Crystal & Symmetry & Functional & Result & lab value \\
\hline
Pd$_4$Mg & I4/m & DFT-r2SCAN & convex hull distance ΔE$_{hull}$ 1 meV/atom; E$_{coh}$ 4.01 eV/atom; total DOS at the Fermi energy 0.99 per eV per atom; bare Sommerfeld coefficient 11.65 mJ/(mol K²); ρ 9.87 g/cm^3 & - \\
ZnAg$_2$Pd & P4/mmm & DFT-r2SCAN & convex hull distance ΔE$_{hull}$ 95 meV/atom; E$_{coh}$ 3.03 eV/atom; total DOS at the Fermi energy 0.21 per eV per atom; bare Sommerfeld coefficient 1.96 mJ/(mol K²); ρ 10.28 g/cm^3 & - \\
SnSc$_4$Ge$_2$ & I$\bar{4}$2d & DFT-r2SCAN & convex hull distance ΔE$_{hull}$ 29 meV/atom; E$_{coh}$ 4.71 eV/atom; total DOS at the Fermi energy 0.16 per eV per atom; bare Sommerfeld coefficient 2.59 mJ/(mol K²); ρ 4.93 g/cm^3; energy of formation including the spin-orbit interaction -0.837 eV/atom & - \\
BaSe$_3$ & P4mm & r2SCAN+rVV10 & convex hull distance ΔE$_{hull}$ 97 meV/atom; E$_{coh}$ 3.75 eV/atom; total DOS at the Fermi energy 0.13 per eV per atom; bare Sommerfeld coefficient 1.24 mJ/(mol K²); ρ 5.38 g/cm^3 & BaSe3 (BaS3 type, P-421m): density 5.52 g/cm³ (X-ray powder diffraction) \\
CaNaFr$_2$F$_6$ & Fm$\bar{3}$m & DFT-r2SCAN & convex hull distance ΔE$_{hull}$ 65 meV/atom; total DOS at the Fermi energy 1.23 per eV per atom; bare Sommerfeld coefficient 28.9 mJ/(mol K²); ρ 5.54 g/cm^3; energy of formation including the spin-orbit interaction -2.992 eV/atom & - \\
MgBi & C2/m & r2SCAN+rVV10 & convex hull distance ΔE$_{hull}$ 108 meV/atom; E$_{coh}$ 2.33 eV/atom; total DOS at the Fermi energy 0.29 per eV per atom; bare Sommerfeld coefficient 1.38 mJ/(mol K²); ρ 7.20 g/cm^3; energy of formation including the spin-orbit interaction -0.143 eV/atom & - \\
Zr4GaSnN2 & P-6m2 & DFT-r2SCAN & convex hull distance ΔE$_{hull}$ 90 meV/atom; E$_{coh}$ 6.04 eV/atom; total DOS at the Fermi energy 0.41 per eV per atom; bare Sommerfeld coefficient 7.84 mJ/(mol K²); ρ 7.23 g/cm^3; energy of formation including the spin-orbit interaction -1.239 eV/atom & - \\
MnTiY$_2$Si$_2$ & P$\bar{4}$m2 & DFT-r2SCAN & convex hull distance ΔE$_{hull}$ 0.0 meV/atom; E$_{coh}$ 4.96 eV/atom; total DOS at the Fermi energy 0.44 per eV per atom; bare Sommerfeld coefficient 6.24 mJ/(mol K²); ρ 4.67 g/cm^3 & - \\
MgPt3O8 & R-3m & r2SCAN+rVV10 & convex hull distance ΔE$_{hull}$ 155 meV/atom; E$_{coh}$ 4.45 eV/atom; total DOS at the Fermi energy 0.11 per eV per atom; bare Sommerfeld coefficient 3.1 mJ/(mol K²); ρ 8.80 g/cm^3; energy of formation including the spin-orbit interaction -0.898 eV/atom & - \\
ZnHfSc$_2$N & P4/mmm & DFT-r2SCAN & convex hull distance ΔE$_{hull}$ 49 meV/atom; E$_{coh}$ 5.15 eV/atom; total DOS at the Fermi energy 0.37 per eV per atom; bare Sommerfeld coefficient 4.30 mJ/(mol K²); ρ 6.93 g/cm^3; energy of formation including the spin-orbit interaction -1.017 eV/atom & - \\
1T-MoS$_2$ & - & r2SCAN+rVV10 & convex hull distance ΔE$_{hull}$ 293 meV/atom; E$_{coh}$ 4.75 eV/atom; total DOS at the Fermi energy 0.36 per eV per atom; bare Sommerfeld coefficient 2.58 mJ/(mol K²); ρ 4.96 g/cm^3 & MoS2 (P63/mmc): cohesive energy 5.18 eV per atom; MoS2 (molybdenite, P63/mmc): density 5 g/cm³ \\
CaPtGaSn & Cmc21 & DFT-r2SCAN & convex hull distance ΔE$_{hull}$ 0.0 meV/atom; E$_{coh}$ 4.30 eV/atom; total DOS at the Fermi energy 0.27 per eV per atom; bare Sommerfeld coefficient 2.52 mJ/(mol K²); ρ 8.46 g/cm^3; energy of formation including the spin-orbit interaction -0.817 eV/atom & - \\
ScY$_2$ & Cm & DFT-r2SCAN & convex hull distance ΔE$_{hull}$ 45 meV/atom; E$_{coh}$ 4.04 eV/atom; total DOS at the Fermi energy 0.86 per eV per atom; bare Sommerfeld coefficient 6.06 mJ/(mol K²); ρ 4.01 g/cm^3 & - \\
Mn$_2$K$_3$S$_4$ & C2/c & r2SCAN+rVV10 & convex hull distance ΔE$_{hull}$ 14 meV/atom; E$_{coh}$ 3.71 eV/atom; total DOS at the Fermi energy 0.18 per eV per atom; bare Sommerfeld coefficient 3.78 mJ/(mol K²); ρ 2.59 g/cm^3 & - \\
SrCa4Rh2 & Ima2 & DFT-r2SCAN & convex hull distance ΔE$_{hull}$ 86 meV/atom; E$_{coh}$ 3.22 eV/atom; total DOS at the Fermi energy 0.55 per eV per atom; bare Sommerfeld coefficient 9.03 mJ/(mol K²); ρ 3.43 g/cm^3 & - \\
NiPt & Cmcm & DFT-r2SCAN & convex hull distance ΔE$_{hull}$ 93 meV/atom; E$_{coh}$ 5.21 eV/atom; total DOS at the Fermi energy 0.99 per eV per atom; bare Sommerfeld coefficient 4.66 mJ/(mol K²); ρ 15.84 g/cm^3; energy of formation including the spin-orbit interaction -0.028 eV/atom & NiPt (P4/mmm): formation enthalpy -19 kJ/mol, or -0.096 eV/atom (298 K, calorimetry); Pt0.5Ni0.5 (alloy, disordered fcc, Fm-3m): Sommerfeld coefficient 12.81 mJ/(mol K²) (polycrystal, disordered, low-temperature specific heat) \\